First-principles data

- C16H18Cu3N2O18P4 (P-1): r²SCAN+rVV10 rate of change of the band gap with pressure 21.2 meV/GPa, calculated volumetric deformation potential of the energy gap -0.46 eV, calculated slope of the minimum direct gap vs. ln(V/V0) -0.46 eV, logarithmic volume derivative of the magnetic moment -0.02, bulk modulus under hydrostatic loading 21.6 GPa
- SrZnSb2 (P4/nmm): r²SCAN+rVV10 atomic volume 27 Å^3/atom; vs measured: SrZnSb2 (Pnma): volume = 28.08 Å³/atom (diffraction)
- In2TeS2 (R-3m): r2SCAN meta-GGA K0 27 GPa
- Fe4ZrHf2Si4 (Immm): r²SCAN + SOC iron orbital moment m_orb for S ∥ c 0.064 μ_B
- Sn6Co4VMn (Immm): rMS-RPBEl (remark: doubtful: it includes the strain energy of another functional's geometry) MnCo2Sn3–VCo2Sn3 mixing energy (Cmmm endmembers as reference) -3.663 meV/atom
- AuGaS2 (Cc), Fe on Ga's site: DD-RSH-CAM (-/0) acceptor level above the valence band 0.68 eV, (-/0) acceptor level below the conduction band 1.92 eV
- ordered Rb0.5K1.5TeO3 (P-3): r2SCAN meta-GGA principal EFG component Vzz at the Rb site -4.46 ×10²¹ V/m², EFG asymmetry parameter η at the Rb site 0.00, modulus of the rubidium nuclear quadrupole coupling e²Qq/h 14.4 MHz, highest nuclear quadrupole resonance frequency of rubidium 7.20 MHz, principal EFG component Vzz at the Te site -38.8 ×10²¹ V/m², EFG asymmetry parameter η at the Te site 0.00
- Cu3Ni2Pt (P-6m2): HSE06 hybrid DFT (remark: doubtful: it includes the strain energy of another functional's geometry) formation energy per atom 0.1 eV per atom
- Pd3CeBa4O12 (C2/m): r2SCAN meta-GGA b-axis electron effective mass 6.8 m_0, effective electron mass at 10° to the [10−1] direction 10 m_0, effective electron mass at 6° to the [101] direction 19 m_0
- FeBe5 (F-43m), uniaxially strained by +1.5% along [001]: DFT-LDA DOS within ~0.2 eV of EF 0.557 states/eV per atom, spin polarization near the Fermi level -39.58 %, largest on-site spin moment 1.037 μ_B, magnetocrystalline anisotropy energy (positive for an easy axis) 0.001 meV/atom, uniaxial magnetocrystalline anisotropy constant Ku (positive for easy axis) 0.028 MJ/m³, orbital moment of the most magnetic element 0.105 μ_B
- ZnBaNaSb (F-43m), in the NaBaHgSb lattice: DFT (PBEsol) K0 24 GPa
- PbSb2Te4 (R-3m), (10-110) face, outermost layer Te, subsurface Sb: r²SCAN+rVV10 tensile surface stress τ averaged over in-plane directions 0.0 N/m
- CoLaCsO4 (P2_1/m): r²SCAN+U shifted to the HSE06 gap direct absorption onset at α = 1 μm⁻¹ 3.14 eV, calculated onset energy in excess of the band gap Eg 0.07 eV, direct absorption onset at α = 10 μm⁻¹ 3.57 eV, absorption coefficient at 589 nm from direct transitions 0.00 per μm, ideal solar cell efficiency for a 0.5 μm thick absorber with direct absorption only 3.3 %
- HgCu2SiSe2S2 (Fmm2), point defect N_{Se}: DD-RSH-CAM (remark: further charges may be stable) (-/0) acceptor level above the valence band 0.93 eV, (-/0) acceptor level below the conduction band 0.77 eV
- Ba2GeS4 (Pnma), holes: r²SCAN + SOC maximum PF/τ at 300 K 17 ×10¹⁰ W/(m K² s), maximum PF/τ at 600 K 35 ×10¹⁰ W/(m K² s), maximum PF/τ at 900 K 44 ×10¹⁰ W/(m K² s)
- Ag2SrGeSe2S2 (C2): r2SCAN meta-GGA (remark: signs depend on the cell's orientation) piezoelectric strain coefficient d14 8.0 pC/N, piezoelectric strain coefficient d16 -3.5 pC/N, piezoelectric strain coefficient d21 3.9 pC/N, piezoelectric strain coefficient d22 1.3 pC/N, piezoelectric strain coefficient d23 -12.0 pC/N, piezoelectric strain coefficient d25 33.5 pC/N